Calculated properties

[HSE06, harmonic] Cr6O11 (P-1): HSE06 vibrational entropy S_vib at 298 K = 228 J/(mol K), upper-to-lower edge frequency ratio of the lowest phonon band gap (HSE06, 1 if no gap) = 1, ω_max(Γ) (HSE06, no LO-TO splitting) = 764 cm^-1, frequency of the most unstable phonon mode in HSE06 (negative, or 0 if all modes are stable) = 0 cm^-1, lowest zone-center optical phonon frequency (HSE06, imaginary shown as negative) = 116 cm^-1, average phonon frequency (HSE06) = 432 cm^-1
[harmonic phonons in HSE06 (as a correction to r2SCAN's)] Y3ScO6 (Ia-3): HSE06 vibrational entropy S_vib at 298 K = 187 J/(mol K), C_V (298 K, harmonic, HSE06) = 198 J/(mol K), upper-to-lower edge frequency ratio of the lowest phonon band gap (HSE06, 1 if no gap) = 1.06, ω_max(Γ) (HSE06, no LO-TO splitting) = 608 cm^-1, frequency of the most unstable phonon mode in HSE06 (negative, or 0 if all modes are stable) = 0 cm^-1, lowest zone-center optical phonon frequency (HSE06, imaginary shown as negative) = 127 cm^-1
[harmonic phonons in HSE06 (as a correction to r2SCAN's)] Sr6CdHf(BO3)6 (R-3): HSE06 vibrational entropy S_vib at 298 K = 656 J/(mol K), C_V (298 K, harmonic, HSE06) = 547 J/(mol K), upper-to-lower edge frequency ratio of the lowest phonon band gap (HSE06, 1 if no gap) = 1.41, ω_max(Γ) (HSE06, no LO-TO splitting) = 1366 cm^-1, frequency of the most unstable phonon mode in HSE06 (negative, or 0 if all modes are stable) = 0 cm^-1, lowest zone-center optical phonon frequency (HSE06, imaginary shown as negative) = 69 cm^-1
[harmonic phonons in HSE06 (as a correction to r2SCAN's, with PBEsol+U's Born charges)] MgNi4O8 (R-3m): HSE06 vibrational entropy S_vib at 298 K = 166 J/(mol K), C_V (298 K, harmonic, HSE06) = 217 J/(mol K), upper-to-lower edge frequency ratio of the lowest phonon band gap (HSE06, 1 if no gap) = 1, ω_max(Γ) (HSE06, no LO-TO splitting) = 686 cm^-1, frequency of the most unstable phonon mode in HSE06 (negative, or 0 if all modes are stable) = 0 cm^-1, lowest zone-center optical phonon frequency (HSE06, imaginary shown as negative) = 184 cm^-1
[harmonic phonons in HSE06 (as a correction to r2SCAN's)] NaGaGe2O6 (C2/c): HSE06 vibrational entropy S_vib at 298 K = 188 J/(mol K), C_V (298 K, harmonic, HSE06) = 183 J/(mol K), upper-to-lower edge frequency ratio of the lowest phonon band gap (HSE06, 1 if no gap) = 1.23, ω_max(Γ) (HSE06, no LO-TO splitting) = 947 cm^-1, frequency of the most unstable phonon mode in HSE06 (negative, or 0 if all modes are stable) = 0 cm^-1, lowest zone-center optical phonon frequency (HSE06, imaginary shown as negative) = 95 cm^-1
[harmonic phonons in HSE06 (with PBEsol+U's Born charges)] Ca2V3O8 (C2/m): HSE06 vibrational entropy S_vib at 298 K = 222 J/(mol K), C_V (298 K, harmonic, HSE06) = 242 J/(mol K), upper-to-lower edge frequency ratio of the lowest phonon band gap (HSE06, 1 if no gap) = 1, ω_max(Γ) (HSE06, no LO-TO splitting) = 743 cm^-1, frequency of the most unstable phonon mode in HSE06 (negative, or 0 if all modes are stable) = 0 cm^-1, lowest zone-center optical phonon frequency (HSE06, imaginary shown as negative) = 146 cm^-1
[harmonic phonons in HSE06 (with PBEsol+U's Born charges)] Sr2MnTaO6 (C2/m): HSE06 vibrational entropy S_vib at 298 K = 226 J/(mol K), C_V (298 K, harmonic, HSE06) = 200 J/(mol K), upper-to-lower edge frequency ratio of the lowest phonon band gap (HSE06, 1 if no gap) = 1.09, ω_max(Γ) (HSE06, no LO-TO splitting) = 855 cm^-1, frequency of the most unstable phonon mode in HSE06 (negative, or 0 if all modes are stable) = 0 cm^-1, lowest zone-center optical phonon frequency (HSE06, imaginary shown as negative) = 41 cm^-1
[harmonic phonons in HSE06 (as a correction to r2SCAN's)] ZrSi2O6 (C2/c): HSE06 vibrational entropy S_vib at 298 K = 132.3 J/(mol K), C_V (298 K, harmonic, HSE06) = 143.1 J/(mol K), upper-to-lower edge frequency ratio of the lowest phonon band gap (HSE06, 1 if no gap) = 1.02, ω_max(Γ) (HSE06, no LO-TO splitting) = 1116 cm^-1, frequency of the most unstable phonon mode in HSE06 (negative, or 0 if all modes are stable) = 0 cm^-1, lowest zone-center optical phonon frequency (HSE06, imaginary shown as negative) = 100 cm^-1
[harmonic phonons in HSE06 (as a correction to r2SCAN's)] ZnAs2 (P21/c): HSE06 vibrational entropy S_vib at 298 K = 101.1 J/(mol K), C_V (298 K, harmonic, HSE06) = 69.9 J/(mol K), upper-to-lower edge frequency ratio of the lowest phonon band gap (HSE06, 1 if no gap) = 1, ω_max(Γ) (HSE06, no LO-TO splitting) = 277 cm^-1, frequency of the most unstable phonon mode in HSE06 (negative, or 0 if all modes are stable) = 0 cm^-1, lowest zone-center optical phonon frequency (HSE06, imaginary shown as negative) = 55 cm^-1
[harmonic phonons in HSE06 (as a correction to r2SCAN's)] SrCd3O4 (Cmmm): HSE06 vibrational entropy S_vib at 298 K = 228.8 J/(mol K), C_V (298 K, harmonic, HSE06) = 177.6 J/(mol K), upper-to-lower edge frequency ratio of the lowest phonon band gap (HSE06, 1 if no gap) = 1, ω_max(Γ) (HSE06, no LO-TO splitting) = 490 cm^-1, frequency of the most unstable phonon mode in HSE06 (negative, or 0 if all modes are stable) = 0 cm^-1, lowest zone-center optical phonon frequency (HSE06, imaginary shown as negative) = 87 cm^-1
[harmonic phonons in HSE06 (as a correction to r2SCAN's)] Ba6ThO8 (Fm-3m): HSE06 vibrational entropy S_vib at 298 K = 506 J/(mol K), C_V (298 K, harmonic, HSE06) = 342 J/(mol K), upper-to-lower edge frequency ratio of the lowest phonon band gap (HSE06, 1 if no gap) = 1.18, ω_max(Γ) (HSE06, no LO-TO splitting) = 540 cm^-1, frequency of the most unstable phonon mode in HSE06 (negative, or 0 if all modes are stable) = 0 cm^-1, lowest zone-center optical phonon frequency (HSE06, imaginary shown as negative) = 24 cm^-1
[harmonic phonons in HSE06 (as a correction to r2SCAN's)] Sr6CaZr(BO3)6 (R-3): HSE06 vibrational entropy S_vib at 298 K = 640 J/(mol K), C_V (298 K, harmonic, HSE06) = 547 J/(mol K), upper-to-lower edge frequency ratio of the lowest phonon band gap (HSE06, 1 if no gap) = 1.03, ω_max(Γ) (HSE06, no LO-TO splitting) = 1383 cm^-1, frequency of the most unstable phonon mode in HSE06 (negative, or 0 if all modes are stable) = 0 cm^-1, lowest zone-center optical phonon frequency (HSE06, imaginary shown as negative) = 60 cm^-1
[harmonic phonons in HSE06 (as a correction to r2SCAN's, with PBEsol+U's Born charges)] trirutile Cr2TeO6: HSE06 vibrational entropy S_vib at 298 K = 124.2 J/(mol K), C_V (298 K, harmonic, HSE06) = 153.9 J/(mol K), upper-to-lower edge frequency ratio of the lowest phonon band gap (HSE06, 1 if no gap) = 1.17, ω_max(Γ) (HSE06, no LO-TO splitting) = 811 cm^-1, frequency of the most unstable phonon mode in HSE06 (negative, or 0 if all modes are stable) = 0 cm^-1, lowest zone-center optical phonon frequency (HSE06, imaginary shown as negative) = 140 cm^-1
[harmonic phonons in HSE06 (as a correction to r2SCAN's)] Ca6HfO8 (Fm-3m): HSE06 vibrational entropy S_vib at 298 K = 300 J/(mol K), C_V (298 K, harmonic, HSE06) = 308 J/(mol K), upper-to-lower edge frequency ratio of the lowest phonon band gap (HSE06, 1 if no gap) = 1.04, ω_max(Γ) (HSE06, no LO-TO splitting) = 625 cm^-1, frequency of the most unstable phonon mode in HSE06 (negative, or 0 if all modes are stable) = 0 cm^-1, lowest zone-center optical phonon frequency (HSE06, imaginary shown as negative) = 119 cm^-1
[harmonic phonons in HSE06 (as a correction to r2SCAN's, with PBEsol+U's Born charges)] langasite-type Sr3Fe3NbSi2O14: HSE06 vibrational entropy S_vib at 298 K = 472 J/(mol K), C_V (298 K, harmonic, HSE06) = 421 J/(mol K), upper-to-lower edge frequency ratio of the lowest phonon band gap (HSE06, 1 if no gap) = 1.1, ω_max(Γ) (HSE06, no LO-TO splitting) = 995 cm^-1, frequency of the most unstable phonon mode in HSE06 (negative, or 0 if all modes are stable) = 0 cm^-1, lowest zone-center optical phonon frequency (HSE06, imaginary shown as negative) = 58 cm^-1
[harmonic phonons in HSE06 (as a correction to r2SCAN's)] SrGa2B2O7 (Cmcm): HSE06 vibrational entropy S_vib at 298 K = 210 J/(mol K), C_V (298 K, harmonic, HSE06) = 196 J/(mol K), upper-to-lower edge frequency ratio of the lowest phonon band gap (HSE06, 1 if no gap) = 1.02, ω_max(Γ) (HSE06, no LO-TO splitting) = 1419 cm^-1, frequency of the most unstable phonon mode in HSE06 (negative, or 0 if all modes are stable) = 0 cm^-1, lowest zone-center optical phonon frequency (HSE06, imaginary shown as negative) = 57 cm^-1
[harmonic phonons in HSE06 (as a correction to r2SCAN's)] CaAl2O4 (P2_1/m): HSE06 vibrational entropy S_vib at 298 K = 90.3 J/(mol K), C_V (298 K, harmonic, HSE06) = 119.7 J/(mol K), upper-to-lower edge frequency ratio of the lowest phonon band gap (HSE06, 1 if no gap) = 1, ω_max(Γ) (HSE06, no LO-TO splitting) = 751 cm^-1, frequency of the most unstable phonon mode in HSE06 (negative, or 0 if all modes are stable) = 0 cm^-1, lowest zone-center optical phonon frequency (HSE06, imaginary shown as negative) = 153 cm^-1 [measured: CaAl2O4 (P21/c): heat capacity 120.8 J/(mol K) (298.15 K); CaAl2O4 (orthorhombic): standard entropy 114 J/(mol K)]
[harmonic phonons in HSE06 (as a correction to r2SCAN's)] Sr3Ga3TaSi2O14 (P321): HSE06 vibrational entropy S_vib at 298 K = 458 J/(mol K), C_V (298 K, harmonic, HSE06) = 416 J/(mol K), upper-to-lower edge frequency ratio of the lowest phonon band gap (HSE06, 1 if no gap) = 1.02, ω_max(Γ) (HSE06, no LO-TO splitting) = 1007 cm^-1, frequency of the most unstable phonon mode in HSE06 (negative, or 0 if all modes are stable) = 0 cm^-1, lowest zone-center optical phonon frequency (HSE06, imaginary shown as negative) = 61 cm^-1
[harmonic phonons in HSE06 (with PBEsol+U's Born charges)] Sr3Fe2O5 (Immm): HSE06 vibrational entropy S_vib at 298 K = 250 J/(mol K), C_V (298 K, harmonic, HSE06) = 215 J/(mol K), upper-to-lower edge frequency ratio of the lowest phonon band gap (HSE06, 1 if no gap) = 1, ω_max(Γ) (HSE06, no LO-TO splitting) = 576 cm^-1, frequency of the most unstable phonon mode in HSE06 (negative, or 0 if all modes are stable) = 0 cm^-1, lowest zone-center optical phonon frequency (HSE06, imaginary shown as negative) = 81 cm^-1
[harmonic phonons in HSE06 (as a correction to r2SCAN's)] α-quartz GeO2 (P3_121): HSE06 vibrational entropy S_vib at 298 K = 56.7 J/(mol K), C_V (298 K, harmonic, HSE06) = 51.9 J/(mol K), upper-to-lower edge frequency ratio of the lowest phonon band gap (HSE06, 1 if no gap) = 1.2, ω_max(Γ) (HSE06, no LO-TO splitting) = 971 cm^-1, frequency of the most unstable phonon mode in HSE06 (negative, or 0 if all modes are stable) = 0 cm^-1, lowest zone-center optical phonon frequency (HSE06, imaginary shown as negative) = 118 cm^-1 [measured: standard entropy 55.27 J/(mol K) (trigonal, C8 type, 298 K), heat capacity 52.1 J/(mol K) (hexagonal), highest zone-centre phonon 960 cm⁻¹ (Raman)]
[harmonic phonons in HSE06 (as a correction to r2SCAN's)] Sr6ScGa(BO3)6 (R-3): HSE06 vibrational entropy S_vib at 298 K = 582 J/(mol K), C_V (298 K, harmonic, HSE06) = 538 J/(mol K), upper-to-lower edge frequency ratio of the lowest phonon band gap (HSE06, 1 if no gap) = 1.02, ω_max(Γ) (HSE06, no LO-TO splitting) = 1343 cm^-1, frequency of the most unstable phonon mode in HSE06 (negative, or 0 if all modes are stable) = 0 cm^-1, lowest zone-center optical phonon frequency (HSE06, imaginary shown as negative) = 98 cm^-1
[harmonic phonons in HSE06 (as a correction to r2SCAN's)] MgTeO4 (P2/c): HSE06 vibrational entropy S_vib at 298 K = 91.2 J/(mol K), C_V (298 K, harmonic, HSE06) = 105.0 J/(mol K), upper-to-lower edge frequency ratio of the lowest phonon band gap (HSE06, 1 if no gap) = 1.06, ω_max(Γ) (HSE06, no LO-TO splitting) = 838 cm^-1, frequency of the most unstable phonon mode in HSE06 (negative, or 0 if all modes are stable) = 0 cm^-1, lowest zone-center optical phonon frequency (HSE06, imaginary shown as negative) = 165 cm^-1
[harmonic phonons in HSE06 (as a correction to r2SCAN's)] Ag2ZnSiTe2S2 (C2): HSE06 vibrational entropy S_vib at 298 K = 309.6 J/(mol K), C_V (298 K, harmonic, HSE06) = 184.8 J/(mol K), upper-to-lower edge frequency ratio of the lowest phonon band gap (HSE06, 1 if no gap) = 1.07, ω_max(Γ) (HSE06, no LO-TO splitting) = 496 cm^-1, frequency of the most unstable phonon mode in HSE06 (negative, or 0 if all modes are stable) = 0 cm^-1, lowest zone-center optical phonon frequency (HSE06, imaginary shown as negative) = 45 cm^-1
[harmonic phonons in HSE06 (as a correction to r2SCAN's)] KCuS2 (P4/mbm): HSE06 vibrational entropy S_vib at 298 K = 133.6 J/(mol K), C_V (298 K, harmonic, HSE06) = 91.2 J/(mol K), upper-to-lower edge frequency ratio of the lowest phonon band gap (HSE06, 1 if no gap) = 1.17, ω_max(Γ) (HSE06, no LO-TO splitting) = 393 cm^-1, frequency of the most unstable phonon mode in HSE06 (negative, or 0 if all modes are stable) = 0 cm^-1, lowest zone-center optical phonon frequency (HSE06, imaginary shown as negative) = 29 cm^-1